Formula & Space group & System & Method & Remark & Result & lab value \\
\hline
Sc$_{2}$RhAl$_{3}$ & P6$_{3}$/mmc, #194 & - & DFT-r2SCAN & - & shear modulus 86.6 GPa; Young's modulus 209 GPa; Poisson ratio 0.21; density 4.42 g/cm³; hydrostatic bulk modulus 119 GPa; universal anisotropy index 0.07 & - \\
BaSr$_{2}$MgSi$_{2}$O$_{8}$ & P$\bar{3}$m1, #164 & - & r2SCAN, Reuss's bound at 300 K & - & Reuss bulk modulus at 300 K by r2SCAN 103.5 GPa & - \\
RhGaAl & I4mm, #107 & - & DFT-r2SCAN & - & electrons per atom (filled shells, Al 3p) 2.0; band centre from the Fermi level (filled shells, Al 3p) -4.68 eV & - \\
germanium(II) fluoride & Pnma, #62 & hole carriers & r2SCAN with spin–orbit coupling & - & highest power factor over relaxation time (300 K) 19 ×10¹⁰ W/(m K² s); highest power factor over relaxation time (600 K) 31 ×10¹⁰ W/(m K² s); highest power factor over relaxation time (900 K) 37 ×10¹⁰ W/(m K² s) & - \\
Sr3SmRhO6 & R-3c & at 300 K & DFT-r2SCAN & - & lattice thermal conductivity (a) 3.9 W/(m K); lattice thermal conductivity (b) 3.9 W/(m K); lattice thermal conductivity (c) 6.7 W/(m K) & - \\
Rb6VP4 & P63mc & - & DFT-HSE06 & - & calculated gap of one spin 1.36 eV & - \\
CdGaON & Pca21 & Ga on Cd's site, in equilibrium with the phases into which the crystal would decompose & r2SCAN with HSE06 band edges & - & formation energy with Fermi level in mid gap -0.88 eV & - \\
ZrAlB$_{4}$ & P6/mmm, #191 & - & DFT-r2SCAN & - & reflectance (450 nm) 40 %; reflectance (550 nm) 42 %; reflectance (633 nm) 47 %; reflectance (650 nm) 48 % & - \\
SiTe$_{2}$(10$\bar{1}$0)/ZnTe(110) & - & - & r2SCAN+rVV10 with HSE06 band edges & this method failed a lab check: a barrier's change between two metals on one substrate & electron barrier 1.62 eV; hole barrier 0.41 eV & - \\
stannite CZSiS & I$\bar{4}$2m, #121 & Zn-site Al & r2SCAN with HSE06 band edges & - & zero phonon line (hole capture at charge 0) 2.29 eV; relaxation energy (hole capture at charge 0) 0.25 eV; mean phonon energy (hole capture at charge 0) 41 meV; lower bound on the Huang Rhys factor (hole capture at charge 0) 6.1; classical barrier to nonradiative capture (hole capture at charge 0) 4.14 eV; emission peak if radiative (hole capture at charge 0) 2.04 eV & - \\
Y$_{8}$GeSb$_{5}$ & I$\bar{4}$, #82 & - & r2SCAN+rVV10 & - & states at the Fermi level per eV per atom of its element (Y 4d) 0.88; states at the Fermi level per eV per atom of its element (Ge 4s) 0.006; states at the Fermi level per eV per atom of its element (Ge 4p) 0.15; states at the Fermi level per eV per atom of its element (Sb 5s) 0.007; states at the Fermi level per eV per atom of its element (Sb 5p) 0.11 & - \\
MgInGa$_{2}$ & Pmmn, #59 & - & DFT-r2SCAN & - & nearest neighbours (Mg–Ga) 2.90 Å; nearest neighbours (In–Ga) 3.10 Å & - \\
Ni$_{2}$GeSi & Pmn2$_{1}$, #31 & - & DFT-r2SCAN & - & permittivity at 633 nm (ε1) 5.0; permittivity at 633 nm (ε2) 23 & - \\
Sc$_{3}$SiN & Pm$\bar{3}$m, #221 & - & DFT-r2SCAN & - & unscreened plasma energy of free electrons 4.10 eV; lowest plasmon 14.48 eV; plasmonic quality −ε1/ε2 at 633 nm 0.21; sunlight absorbed by an opaque piece 52 %; daylight through a 10 nm film 50 %; mean interband ε2 from 800 to 2500 nm 16 & - \\
aluminium nitride & Fm$\bar{3}$m, #225 & at 20 GPa & DFT-r2SCAN & doubtful: two programs disagree under PBEsol & calculated band gap 5.9 eV & AlN (wurtzite, P63mc) at ambient pressure: band gap = 6.2 eV (300 K, direct) \\
Na$_{4}$VO$_{4}$ & P$\bar{1}$, #2 & - & r2SCAN+U & - & Neel temperature 3.4 K; mean field temperature 4.9 K; Curie Weiss temperature -3.3 K; magnon bandwidth 3.0 meV; fastest magnon speed 1.3 km/s; slowest magnon speed 0.74 km/s & - \\
B8 magnesium monoxide & - & - & PET-MAD-S 1.6 (machine-learned potential) & - & volume 9 Å³/atom & MgO (Fm-3m): volume = 9.33 Å³/atom (298 K, diffraction) \\
O-Ge glass (33.3 at.% Ge, balance O) & - & Ge-site Ir, mean over sites & DFT-HSE06 & this method missed its lab check; a learned potential made the glass & vertical level above valence band (charge +1 to 0) 3.81 eV; vertical level below conduction band (charge +1 to 0) 1.41 eV; vertical level above valence band (charge 0 to +1) 0.92 eV; vertical level below conduction band (charge 0 to +1) 4.31 eV; vertical level above valence band (charge 0 to -1) 5.06 eV; vertical level below conduction band (charge 0 to -1) 0.17 eV & - \\
CrV$_{3}$P$_{4}$ & Pm, #6 & -1% biaxial strain in the (001) plane & HSEsol & - & energy relative to the unstrained cell 2.701 meV/atom; mean in-plane stress, positive in tension -3.526 GPa & - \\
ScGa$_{2}$Al$_{3}$ & P$\bar{4}$m2, #115 & - & DFT-r2SCAN & - & density of states within about 0.2 eV of the Fermi level 0.437 states/eV per atom & - \\
RuIrPd & P3m1, #156 & - & DFT-r2SCAN & - & plasma frequency 6.36 eV; rms Fermi velocity 4.51 ×10⁵ m/s; resistivity times mean free path 6.18 ×10⁻¹⁶ Ω m²; lowest plasma frequency 4.28 eV; highest plasma frequency 7.17 eV; resistivity times mean free path along best axis 4.94 ×10⁻¹⁶ Ω m² & - \\
Y$_{2}$Pt$_{2}$Si$_{3}$ & Cmcm, #63 & - & DFT-r2SCAN & - & wavelength (dip in reflectance) 520 nm; reflectance (dip in reflectance) 44 % & - \\
Na$_{8}$P$_{2}$S & C2/m, #12 & - & DFT-r2SCAN & - & volume 23 Å³/atom & - \\
YSiI & P-3m1 & - & DFT-r2SCAN & - & volume 29 Å³/atom & - \\